First-principles data

At the PBEsol+DMFT level, VB4 [C2/m] shows a Sommerfeld coefficient γ of 4.450 mJ/(mol K²). According to PBEsol+DMFT, tetragonal Nb2Al [I4/mcm] has a Sommerfeld coefficient γ of 5.559 mJ/(mol K²). According to r2SCAN+rVV10, monoclinic La6AsP2Se3 [C2/m] has an energy above the ground-state hull of 0.0 meV atom⁻¹, a cohesive energy of 5.76 eV atom⁻¹, a DOS at EF of 0.39 per eV per atom, an unrenormalised electronic heat capacity coefficient of 11.2 mJ/(mol K²) and a ρ of 5.93 g/cm3. At the r2SCAN+rVV10 level, GaSe2 [P-1] shows a heat capacity at constant volume (50 K) of 28.2 J/(mol K), a heat capacity at constant volume (100 K) of 50.1 J/(mol K), a heat capacity at constant volume (200 K) of 66.3 J/(mol K), a heat capacity at constant volume (298 K) of 70.8 J/(mol K), a heat capacity at constant volume (600 K) of 73.8 J/(mol K) and a heat capacity at constant volume (1000 K) of 74.4 J/(mol K). According to PBEsol+DMFT, the (110) surface of Hf3Mn2Pd [P4/mmm] (4.5 Å film) has a Sommerfeld coefficient γ of 79.50 mJ/(mol K²). According to r²SCAN, rhombohedral ScNb3(PO4)6 [R3] has a vibrational entropy at 50 K of 41 J/(mol K), a vibrational entropy at 100 K of 139 J/(mol K), a vibrational entropy at 200 K of 354 J/(mol K), a vibrational entropy at 298 K of 547 J/(mol K), a vibrational entropy at 600 K of 996 J/(mol K) and a vibrational entropy at 1000 K of 1387 J/(mol K). At the PBEsol+DMFT level, monoclinic FeTe3 [P21/m] shows a Sommerfeld coefficient γ of 11.836 mJ/(mol K²). According to PBEsol, tetragonal HgSiN2 [I-42d] has a lowest zone-center optical phonon frequency (negative if imaginary) of 78.63 1/cm, a mean linear thermal expansivity at 300 K of 5.043 ×10⁻⁶ K⁻¹, a Grüneisen parameter at 300 K of 1.194, an isobaric heat capacity Cp at T = 300 K of 69.24 J/(mol K) and a S(298.15 K) of 80.64 J/(mol K). According to PBEsol+DMFT, orthorhombic Fe6Mg2SnPb3 [Imm2] (at 9 GPa) has a Sommerfeld coefficient γ of 337.2 mJ/(mol K²). At the r²SCAN level, monoclinic V3FeAs4 [Pm] shows an energy above the ground-state hull of 38 meV atom⁻¹, a cohesive energy of 4.25 eV atom⁻¹, a DOS at EF of 0.34 per eV per atom, an unrenormalised electronic heat capacity coefficient of 6.32 mJ/(mol K²) and a ρ of 6.61 g/cm3. According to r²SCAN, La2Co3RuAs4 [P-4m2] has an energy above the ground-state hull of 116 meV atom⁻¹, a cohesive energy of 4.74 eV atom⁻¹, a DOS at EF of 0.52 per eV per atom, an unrenormalised electronic heat capacity coefficient of 12.3 mJ/(mol K²) and a ρ of 8.36 g/cm3. According to PBEsol+DMFT, tetragonal ScTi2InC [P4/mmm] has a Sommerfeld coefficient γ of 9.515 mJ/(mol K²). At the r2SCAN+rVV10 level, monoclinic La4N2Se3 [C2/c] shows a heat capacity at constant volume (50 K) of 76.5 J/(mol K), a heat capacity at constant volume (100 K) of 141.3 J/(mol K), a heat capacity at constant volume (200 K) of 188.1 J/(mol K), a heat capacity at constant volume (298 K) of 205.2 J/(mol K), a heat capacity at constant volume (600 K) of 218.7 J/(mol K) and a heat capacity at constant volume (1000 K) of 222.3 J/(mol K). According to r²SCAN, Ba5Ho8Zn4O21 [I4/m] has a heat capacity at constant volume (50 K) of 171 J/(mol K), a heat capacity at constant volume (100 K) of 407 J/(mol K), a heat capacity at constant volume (200 K) of 680 J/(mol K), a heat capacity at constant volume (298 K) of 802 J/(mol K), a heat capacity at constant volume (600 K) of 904 J/(mol K) and a heat capacity at constant volume (1000 K) of 931 J/(mol K). At the r²SCAN level, orthorhombic Mg14CrSn [Amm2] shows an energy above the ground-state hull of 61 meV atom⁻¹, a cohesive energy of 1.91 eV atom⁻¹, a DOS at EF of 0.39 per eV per atom, an unrenormalised electronic heat capacity coefficient of 14.6 mJ/(mol K²), a ρ of 2.41 g/cm3 and a ΔEf with SOC of 0.012 eV atom⁻¹. At the r²SCAN level, monoclinic Ti2RhPt [C2/m] shows an energy above the ground-state hull of 25 meV atom⁻¹, a cohesive energy of 6.01 eV atom⁻¹, a DOS at EF of 0.77 per eV per atom, an unrenormalised electronic heat capacity coefficient of 7.24 mJ/(mol K²), a ρ of 10.85 g/cm3 and a ΔEf with SOC of -0.882 eV atom⁻¹. According to r²SCAN, Sr4Au3Bi [I4/mmm] has an energy above the ground-state hull of 80 meV atom⁻¹, a cohesive energy of 3.31 eV atom⁻¹, a DOS at EF of 0.53 per eV per atom, an unrenormalised electronic heat capacity coefficient of 10.08 mJ/(mol K²), a ρ of 8.04 g/cm3 and a ΔEf with SOC of -0.828 eV atom⁻¹. At the PBEsol+DMFT level, CoGeSTe [Cm] shows a Sommerfeld coefficient γ of 6.644 mJ/(mol K²). Experiment gives unstrained TiN (B1, Fm-3m) a Sommerfeld coefficient of 3.3 mJ/(mol K²) (low-temperature specific heat). According to PBEsol+DMFT, osbornite (TiN) (applied [001]–[110] shear of +2.4%) has a Sommerfeld coefficient γ of 2.320 mJ/(mol K²). According to PBEsol+DMFT, orthorhombic SrRu2Ga5 [Immm] (applied [010]–[100] shear of +4.5%) has a Sommerfeld coefficient γ of 10.688 mJ/(mol K²). As measured, LaNiSi (I41md) has a Sommerfeld coefficient of 8.88 mJ/(mol K²) (from the normal-state heat capacity, on a polycrystal). According to r²SCAN, hexagonal LaNiSi [P63/mmc] has an energy above the ground-state hull of 33 meV atom⁻¹, a cohesive energy of 5.14 eV atom⁻¹, a DOS at EF of 0.89 per eV per atom, an unrenormalised electronic heat capacity coefficient of 6.33 mJ/(mol K²) and a ρ of 6.07 g/cm3. According to PBEsol+DMFT, cubic ordered Hf0.5Zr0.5Mo2 [F-43m] has a Sommerfeld coefficient γ of 3.939 mJ/(mol K²). According to r²SCAN, monoclinic CaIrZnIn [C2/m] has an energy above the ground-state hull of 49 meV atom⁻¹, a cohesive energy of 3.73 eV atom⁻¹, a DOS at EF of 0.51 per eV per atom, an unrenormalised electronic heat capacity coefficient of 4.84 mJ/(mol K²), a ρ of 8.19 g/cm3 and a ΔEf with SOC of -0.452 eV atom⁻¹. At the PBEsol+DMFT level, tetragonal ZrMn2P2 [I4/mmm] shows a Sommerfeld coefficient γ of 12.780 mJ/(mol K²).